DFT results

LiAcTl2 [Fm-3m, cubic]
functional: r2SCAN
E_form: -0.4 eV per atom

TbMnWO6 [P1, triclinic]
functional: r2SCAN+U
E_form: -2.7 eV per atom

CsCa(OH)3 [R3c, rhombohedral]
functional: r2SCAN+rVV10
E_form: -1.8 eV per atom

RbBiW2O8 [C2/c, monoclinic]
functional: r2SCANh
E_form: -2.2 eV per atom

Cs2CrSnCl6 [I4/mmm, tetragonal]
functional: r2SCAN
E_form: -1.7 eV per atom

LaGa2 [P6/mmm, hexagonal]
functional: PBE+rVV10L
E_form: -0.7 eV per atom
expt.: formation enthalpy -0.7151 eV/atom (298.15 K, liquid gallium solution calorimetry)

YPtSi [P-6m2, hexagonal]
functional: r2SCAN
E_form: -1.2 eV per atom

CdZnGeS4 [I-4, tetragonal]
functional: HSE06
E_form: -0.7 eV per atom

LiTcPt2 [P-6m2, hexagonal]
functional: r2SCAN
E_form: -0.3 eV per atom

Cs2LaYZn2Te6 [C2/m]
functional: PBE
E_form: -1.1 eV per atom

CuAlTe2 [P-4m2]
functional: r2SCAN+rVV10
E_form: -0.4 eV per atom

RaBeSe2 [C2/c]
functional: r2SCAN+rVV10
E_form: -1.6 eV per atom

Ba2GeBr6 [P31m]
functional: r2SCAN+rVV10
E_form: -1.9 eV per atom

CaNi2GaO6 [C2, monoclinic]
functional: r2SCAN+rVV10
E_form: -1.8 eV per atom

Pd3Au4Sn [P4mm, tetragonal]
functional: r2SCAN
E_form: -0.2 eV per atom

CsGaTe2 [I-4m2, tetragonal]
functional: r2SCAN+rVV10
E_form: -0.8 eV per atom

magnesium germanium diphosphide (MgGeP2) [I-42d, tetragonal]
functional: HSE06
E_form: -0.4 eV per atom

K6Na4Ba2O7 [P-3m1, trigonal]
functional: r2SCAN
E_form: -1.5 eV per atom

YAuGe [P6_3mc, hexagonal]
functional: PBEsol
remark: doubtful: it includes the strain energy of another functional's geometry
E_form: -0.9 eV per atom

PbGe3S4 [Pm]
functional: vdW-DF-cx
E_form: -0.4 eV per atom

ordered Cd0.5Zn0.5S [P6_3mc, hexagonal]
functional: PET-OMat-S (machine-learned potential)
E_form: -0.7 eV per atom

Fe6GeSi [P4/mmm]
functional: r2SCAN
E_form: -0.1 eV per atom

KLuO2 [P63/mmc]
functional: PBE
E_form: -2.7 eV per atom

praseodymium cobaltate (PrCoO3) [R-3c, rhombohedral]
functional: r2SCAN
E_form: -2.5 eV per atom

Hf3TiNi4Sn4 [P-43m, cubic]
functional: PBEsol
E_form: -0.7 eV per atom

Li2Ba2Ir2O9 [P-3m1, trigonal]
functional: r2SCAN
E_form: -1.7 eV per atom

Zn3In2S6 [P3m1, trigonal]
functional: r2SCAN
E_form: -0.8 eV per atom

Sr2PdC3 [P3m1]
functional: r2SCAN
E_form: -0.2 eV per atom

WC-type tantalum(III) nitride
functional: revPBE
remark: doubtful: it includes the strain energy of another functional's geometry
E_form: -1.2 eV per atom
expt.: TaN (hexagonal): formation enthalpy -251 kJ/mol (298 K)

Al2CTe [I-42d, tetragonal]
functional: r2SCAN
E_form: -0.3 eV per atom

Y2Zn3Si [P6/mmm, hexagonal]
functional: r2SCAN+rVV10
E_form: -0.6 eV per atom

CsCdSb [Cmcm, orthorhombic]
functional: HSEsol
E_form: -0.5 eV per atom